First-principles data

[PBEsol] orthorhombic SnZnCu2Se2Te2 (Fmm2): lowest optical-branch frequency at the BZ center (negative for an imaginary mode) = 50.67 cm^-1, lattice thermal conductivity (κ_xx + κ_yy + κ_zz)/3 at 300 K = 6.887 W m⁻¹ K⁻¹, mean phonon thermal conductivity κ_ph at 300 K, excluding phonon-isotope scattering = 7.001 W m⁻¹ K⁻¹
[r²SCAN+rVV10] 3R-In2ZnS4 (remark: without LO-TO splitting): highest Γ-point phonon frequency = 372 cm^-1
[r²SCAN] Nd2ScSi2 (P4/mbm): bulk elastic modulus = 79 GPa
[Boltzmann equation in r²SCAN, with Sn's mass set to 28.1] trigonal SnInO3 (P-31m), temperature: 300, mass of: Sn, mass: 28.1: orientation-averaged phonon thermal conductivity at 300 K from the Boltzmann transport equation using r²SCAN and a modified mass for one element = 19.45 W m⁻¹ K⁻¹, r2SCAN Boltzmann-transport lattice thermal conductivity κ_l along the best-conducting direction at 300 K after mass substitution on one element = 24.22 W m⁻¹ K⁻¹, r2SCAN BTE phonon thermal conductivity κ_ph in the direction of poorest heat conduction at 300 K, with one element assigned a different mass = 9.91 W m⁻¹ K⁻¹, ratio of κ_ph along the most conductive direction to that along the least conductive at 300 K with one element assigned a different mass (Boltzmann transport, r²SCAN meta-GGA) = 2.44, isotopically pure average lattice thermal conductivity at 300 K (r2SCAN, BTE, one element's mass changed) = 19.49 W m⁻¹ K⁻¹, r²SCAN BTE mode-averaged phonon linewidth normalized by frequency at 300 K with mass substitution on one element = 1.15 %
[r²SCAN] PbCd6O8 (Fm-3m): magnetic moment per atom = 0.00 μB/atom
[r²SCAN shifted to the HSE06 gap] CaC2-III: static index of refraction (electronic only) = 1.93, optical dielectric constant = 3.72, index of refraction at 589 nm = 1.98, long-wavelength refractive-index anisotropy = 0.188, birefringence Δn at 589 nm = 0.214, Abbe no. = 25; vs observed: CaC2 (I4/mmm): size of the birefringence 0.05 (at 589 nm); CaC2 (tetragonal, I4/mmm): refractive index 1.75 (at 589 nm, single value)
[r²SCAN+U] tetragonal NbTiSr2O6 (P4/mmm): Im ε_inter at ħω = 0.5 eV = 0.75, Im ε_inter at ħω = 0.75 eV = 0.25, Im ε_inter at ħω = 1 eV = 0.09, Im ε_inter at ħω = 1.25 eV = 0.06, Im ε_inter at ħω = 1.5 eV = 0.08, Im ε_inter at ħω = 2 eV = 0.01
[HSE06] BaNiBi2 (Cmcm) (remark: doubtful: it includes the strain energy of another functional's geometry): E_f = -0.57 eV per atom
[HSE06+BSE] orthorhombic InKRbF5 (Pmmm): electron–hole binding energy of the lowest direct excitonic state = 2.191 eV, energy of the lowest optically active exciton = 5.119 eV, BSE refractive index at 589 nm = 1.481
[r²SCAN] orthorhombic GaPdDy (Pnma): Ga 4p electron count per atom (filled states) = 2.3, Ga 4p-band center vs. E_F (occupied states) = -2.49 eV
[r²SCAN+rVV10] Hf22.7Al9.4Si2.8O65.1 glass (remark: a learned potential made the glass; this method failed its lab check; its conductivities tend to be low): Allen-Feldman thermal conductivity at 300 K = 0.827 W m⁻¹ K⁻¹, D_th at 300 K = 0.334 mm²/s
[WC] Te (P212121), (010) surface, 4.2 Å film: surface EA = 4.38 eV; vs observed: Te (P3121): surface electron affinity 4.6 eV
[r²SCAN] orthorhombic PdLiNaSe2 (Cmc21): DOS effective mass m_d* of the conduction band = 3.1 mₑ, effective DOS N_c (T = 300 K) = 1.3e+20 cm^-3, energy separation between the two lowest conduction bands = 0.03 eV, hole effective mass = 1.2 mₑ, hole density-of-states effective mass = 1.1 mₑ, 300 K effective density of valence-band states N_V = 3.1e+19 cm^-3
[PBEsol] Al3SbTe2 (C2/m): cell volume per atom = 23.7 Å^3/atom
[r²SCAN] tetragonal Fe2MoV5(110) slab (I4/mmm), V2Fe2 termination above V3Mo and, on the other side, V3Mo termination above V2Fe2: mean E_surf = 2.66 J m-2, mean tensile surface stress τ (in-plane average) = 1.5 N/m
[HSE06] triclinic Ni3Se4 (P-1): computed energy gap = 0.00 eV; vs observed: Ni3Se4 (C2/m): band gap 0 eV (metallic, no gap)
[r²SCAN+rVV10] OsOF3 (Cmcm): effective hole mass along the crystallographic c axis = 0.38 mₑ, hole eff. mass (b direction) = 2.5 mₑ
[r²SCAN] cubic RuVTa2 (Fm-3m): slope of ln(magnetic moment) vs. ln(volume) = 2.85, bulk modulus of elasticity = 232 GPa
[r²SCAN] VWRh6 (P-6m2): modulus of elasticity in shear = 147 GPa, Young's modulus E = 379 GPa, transverse contraction ratio = 0.29, density ρ = 12.9 g/cm^3, bulk modulus of elasticity = 296 GPa, universal anisotropic index = 0.13
[r²SCAN+rVV10] germanium-antimony-tellurium-selenium glass (45 at.% Ge, 17 at.% Sb, 10 at.% Te and 28 at.% Se) (remark: a learned potential made the glass; this method failed its lab check; its conductivities tend to be low): AF thermal conductivity at 600 K = 0.183 W m⁻¹ K⁻¹
[PBEsol] tetragonal MoZrN (P4/nmm): cell volume per atom = 13.2 Å^3/atom
[HSE06 + spin-orbit coupling] johachidolite AlCaB3O7, electrons as charge carriers: maximum S²σ/τ at 300 K = 3.7 ×10¹⁰ W/(m K² s), maximum S²σ/τ at 600 K = 10 ×10¹⁰ W/(m K² s), maximum S²σ/τ at 900 K = 19 ×10¹⁰ W/(m K² s)
[r²SCAN] orthorhombic Sn3Mn4 (Pnma): bulk elastic modulus = 60 GPa
[HSE06, with r²SCAN's spin-orbit correction and a shift set by hand] monoclinic IrSnSe (P21/c), wavelength: 850, thickness: 800, diameter: 10, bias: 2.8, gap: HSE06, bands: hse06, shift: 0.19 (remark: with an input set by hand): computed photodiode E_g = 1.10 eV
[r²SCAN] orthorhombic Pt2TiHf3N (Immm): N quadrupolar coupling constant C_Q (absolute value) = 1.46 MHz, highest-frequency N NQR line = 1.15 MHz
[r²SCAN+rVV10] αII-VO5P, temp. 300 K: phonon frequency below which 50% of the heat is carried = 81 cm^-1, phonon frequency below which 90% of the heat is carried = 340 cm^-1
[r²SCAN] tetragonal Ga2Ir2NiCoTi2 (P-4m2): asymmetry parameter η of the Ga EFG tensor = 0.83, Ga quadrupolar coupling constant C_Q (absolute value) = 0.986 MHz, highest-frequency Ga NQR line = 0.546 MHz
[PBEsol] orthorhombic IrRu5CrTi (Amm2), at 16 GPa: lowest optical-branch frequency at the BZ center (negative for an imaginary mode) = 117.6 cm^-1
[r²SCAN] rhombohedral Y4Ba3O9 (R32): Pugh ratio (K/G) = 2.18, longitudinal wave speed c_L = 5.65 km/s, shear-wave speed c_s = 3.02 km/s, average acoustic velocity = 3.37 km/s, T_Debye = 390 K, minimum phonon thermal conductivity = 0.98 W m⁻¹ K⁻¹
[MACE-MPA-0 (machine-learned potential)] tetragonal AlCu3Pt4 (I4/mmm), -1% (001) biaxial strain: cell volume per atom = 13.9 Å^3/atom
[PBEsol] tetragonal Cu2AuY3 (P4/mmm): second-order elastic constant C33 = 125.1 GPa, second-order elastic constant C44 = 38.74 GPa, direction-averaged Drude plasma frequency = 4.823 eV, ħω_p,ab = 5.010 eV, bare c-axis plasma frequency ω_p,c = 4.425 eV, (ρλ)_avg over directions = 12.39 10⁻¹⁶ Ω m²
[HSE06] trigonal Sc3GeTe2 (P-3m1), in the Y3GeTe2 lattice: electronic density of states near the Fermi level (within about 0.2 eV) = 0.468 states/eV per atom